{"formula": "Ge1 O2", "sg": "I41/amd", "xc": "G0W0 with spin-orbit coupling", "calculated bandgap [eV]": 5.19, "lab value": "Ge1 O2 (rutile, P42/mnm): band gap 4.68 eV"}
{"formula": "Au3 Gd1 O6", "sg": "I41/a", "xc": "HSE06 hybrid DFT", "calculated bandgap [eV]": 2.90}
{"formula": "Cr1 Rh8", "sg": "I4/mmm", "xc": "r2SCAN meta-GGA", "calculated bandgap [eV]": 0.00}
{"formula": "Ga1 Ni1 Pd2", "sg": "Fm-3m", "xc": "r2SCAN meta-GGA", "calculated bandgap [eV]": 0.00}
{"formula": "BeHg2ZnTe4", "sg": "R3m", "xc": "HSE06 hybrid DFT", "calculated bandgap [eV]": 1.04}
{"formula": "Fe3MnNi12", "sg": "P4/mmm", "xc": "HSE06 hybrid DFT", "calculated bandgap [eV]": 0.00}
{"formula": "C7H12CuN5S3", "sg": "P21/m", "xc": "HSE06 hybrid DFT", "calculated bandgap [eV]": 4.41}
{"formula": "Cu3VSe4", "sg": "P-43m", "case": "started as Cmm2", "xc": "HSE12s", "calculated bandgap [eV]": 1.82}
{"formula": "Zr2Co", "sg": "I4/mcm", "xc": "HSE06 hybrid DFT", "calculated bandgap [eV]": 0.00, "lab value": "band gap 0 eV (a metal, no gap)"}
{"formula": "Ag4 B1 C1", "sg": "P4/mmm", "xc": "HSE06 hybrid DFT", "calculated bandgap [eV]": 0.00}
{"formula": "Fe2 Ir1 Mn1", "sg": "I4/mmm", "xc": "r2SCAN meta-GGA", "calculated bandgap [eV]": 0.00}
{"formula": "C3 Re2 U2", "sg": "C2/m", "xc": "r2SCAN meta-GGA", "calculated bandgap [eV]": 0.00}
{"formula": "Cu4 Se6 Sn1 Zr1", "sg": "Cm", "xc": "HSE06 hybrid DFT", "calculated bandgap [eV]": 0.65}
{"formula": "Ce3 P1 S2", "sg": "Immm", "xc": "HSE06 hybrid DFT", "calculated bandgap [eV]": 0.00}
{"formula": "C2H12N6O8S2Zn", "sg": "I-42d", "xc": "HSE06 hybrid DFT", "calculated bandgap [eV]": 6.54}
{"formula": "O5 Pt4", "sg": "P42/m", "xc": "r2SCAN meta-GGA", "calculated bandgap [eV]": 0.00}
{"formula": "Cl6 Cs5 Cu3 I2", "sg": "Cmcm", "xc": "HSE06 hybrid DFT", "calculated bandgap [eV]": 3.82, "lab value": "optical gap 3.74 eV (orthorhombic, 1D chain structure, single crystal, optical measurement)"}
{"formula": "Rb2InGaAs2O", "sg": "Cm", "case": "at 3 GPa", "xc": "GLLB-SC", "calculated bandgap [eV]": 2.04}
{"formula": "Sb1 Se4 Sn5", "sg": "I4/m", "xc": "r2SCAN+rVV10", "calculated bandgap [eV]": 0.00}
{"formula": "Sr3V2O8", "sg": "R-3m", "xc": "MGGAC", "calculated bandgap [eV]": 4.42, "lab value": "band gap 3.45 eV (powder, 295 K, UV-visible diffuse reflectance)"}
{"formula": "S1 Se3 Ta1 W1", "sg": "Pm", "case": "+1.5% biaxial strain in the (001) plane, other dimensions held", "xc": "LDA (VWN)", "calculated bandgap [eV]": 0.00}
{"formula": "Ho1 K2 Se4 Y1", "sg": "P2/m", "xc": "HSE06 hybrid DFT", "remark": "4f levels left out", "calculated bandgap [eV]": 2.74}
{"formula": "δ-WN", "sg": "P-6m2", "xc": "OFR2", "calculated bandgap [eV]": 0.00}
{"formula": "Ag7 Pd2(10-10) surface", "sg": "P-31m", "case": "12.8 Å film", "xc": "HSE06 hybrid DFT", "calculated bandgap [eV]": 0.00}
{"formula": "Cu1 Ni1 Ru1 Ta1", "sg": "Pmmm", "case": "-0.8% biaxial strain in the (001) plane", "xc": "HISS", "calculated bandgap [eV]": 0.00}
{"formula": "Cr1 O6 Pu1 Tl1", "sg": "P-31c", "xc": "r2SCAN meta-GGA", "calculated bandgap [eV]": 0.43}
{"formula": "Al1 La1 Se2", "sg": "P21/m", "xc": "DD-r2SCANH", "calculated bandgap [eV]": 1.37}
{"formula": "Al3 Mg1", "sg": "Pm-3m", "case": "on the lattice of MgGa3", "xc": "HISS+SOC", "calculated bandgap [eV]": 0.00}
{"formula": "LuScNb2Si2", "sg": "P4mm", "xc": "HSE03", "calculated bandgap [eV]": 0.00}
{"formula": "Ge3WN4", "sg": "C2/c", "xc": "r2SCAN meta-GGA", "calculated bandgap [eV]": 0.00}
{"formula": "H2 Se1 Sr2", "sg": "P-3m1", "xc": "PBE0-1/3", "calculated bandgap [eV]": 3.87}
{"formula": "C22H18N4O2", "sg": "P-1", "xc": "HSE06 hybrid DFT", "calculated bandgap [eV]": 2.43}